{"compound": "vanadium dioxide fluoride", "space_group": "Cc, monoclinic", "method": "r²SCAN+rVV10", "crystallographic density D_x [g/cc]": 3.63, "cohesive energy (E_coh) [eV per atom]": 5.55}
{"compound": "rock-salt zirconium monocarbide", "system": "at 6 GPa", "method": "GGA-PBE", "cell volume per atom [Å³/atom]": 12.7, "lab value": "ZrC (Fm-3m) at ambient pressure: volume 12.98 Å³/atom (298 K, diffraction)"}
{"compound": "Zn2H3(BF4)", "space_group": "Cm, monoclinic", "method": "r²SCAN", "electronic contribution to the dielectric constant from r2SCAN": 2.58}
{"compound": "alpha-quartz silicon dioxide(0001) surface", "system": "7.3 Å film", "method": "GGA-PBE", "remark": "doubtful: it includes the strain energy of another functional's geometry", "surface energy [J m-2]": 2.30, "lab value": "SiO2 (quartz, P3121): mean surface energy 0.78 J/m² (powder)"}